When La8CoCu2 in C2/m is calculated with r²SCAN, the bulk modulus is 34 GPa. We ran r²SCAN on Sc2MnZnC in P4/mmm and found that its bulk modulus is 106 GPa. We ran r²SCAN on Mo2PdPt3 in Pmm2 and found that its bulk modulus is 282 GPa. When KHgAs in P6_3/mmc is calculated with r²SCAN+rVV10, the bulk modulus is 32 GPa. When GaAu2Cu9 in P-3m1 is calculated with GGA-PBEsol, the bulk modulus is 164 GPa. When BaAg4Ga2 in Cmmm is calculated with r²SCAN, the bulk modulus is 61 GPa. When Y3GeO7 in C2221 is calculated with r²SCAN, the bulk modulus is 160 GPa. When Tc9Al8Ge10 in I4mm is calculated with r²SCAN, the bulk modulus is 189 GPa. When VWC in P2_12_12 is calculated with r²SCAN, the bulk modulus is 306 GPa. When Zr3ZnIn2 in P4/mmm is calculated with r²SCAN, the bulk modulus is 103 GPa. We ran r²SCAN on LiGeTe2 in P-1 and found that its bulk modulus is 19 GPa. We ran r²SCAN+U on BiMn2SnO6 in P1 and found that its bulk modulus is 133 GPa. When CsSmP4O12 in P2_1/c is calculated with r²SCAN, the bulk modulus is 60 GPa. We ran r²SCAN on AgAl11O17 in Ama2 and found that its bulk modulus is 164 GPa. When Ba3In2 in C2/c is calculated with r²SCAN, the bulk modulus is 21 GPa. When YPt2In7 in I4/mmm is calculated with r²SCAN, the bulk modulus is 80 GPa. We ran r²SCAN on BiRuO4 in Cmcm and found that its bulk modulus is 136 GPa. When Pb4MgSe5 in I4/m is calculated with r²SCAN+rVV10, the bulk modulus is 53 GPa. When tantalum tetratelluride in P4/mcc is calculated with r²SCAN+rVV10, the bulk modulus is 43 GPa. Experiment gives AgGaO2 (delafossite, R-3m) a bulk modulus of 172 GPa (powder, high-pressure X-ray diffraction). When beta-silver gallate is calculated with r²SCAN, the bulk modulus is 113 GPa. When Sr6AgN in C2/m is calculated with r²SCAN+rVV10, the bulk modulus is 19 GPa. We ran r²SCAN+U on V2SiO5 in Fddd and found that its bulk modulus is 200 GPa. We ran HSE on TaMoRu4Pt2 in I4/mmm and found that its bulk modulus is 327 GPa. We ran r²SCAN on Ba2ScUO6 in Fm-3m and found that its bulk modulus is 141 GPa. When NaCaTiTaO6 in Pc is calculated with r²SCAN+rVV10, the bulk modulus is 169 GPa. When NiAg4Au11 in I4/mmm is calculated with r²SCAN, the bulk modulus is 141 GPa. When Ba2CuSi3 in Fmmm is calculated with r²SCAN, the bulk modulus is 59 GPa. We ran r²SCAN+rVV10 on C14H10N6 in P-1 and found that its bulk modulus is 14 GPa. When Ag2AsPSe4 in P1 is calculated with r²SCAN+rVV10, the bulk modulus is 22 GPa. We ran r²SCAN+U on Zn2Mn2Nb2O9 in P-3c1 and found that its bulk modulus is 150 GPa. When TiNbCu2Si4 in P4mm is calculated with r²SCAN, the bulk modulus is 158 GPa. We ran r²SCAN on Ag2CrGe8Te11 in P1 and found that its bulk modulus is 35 GPa.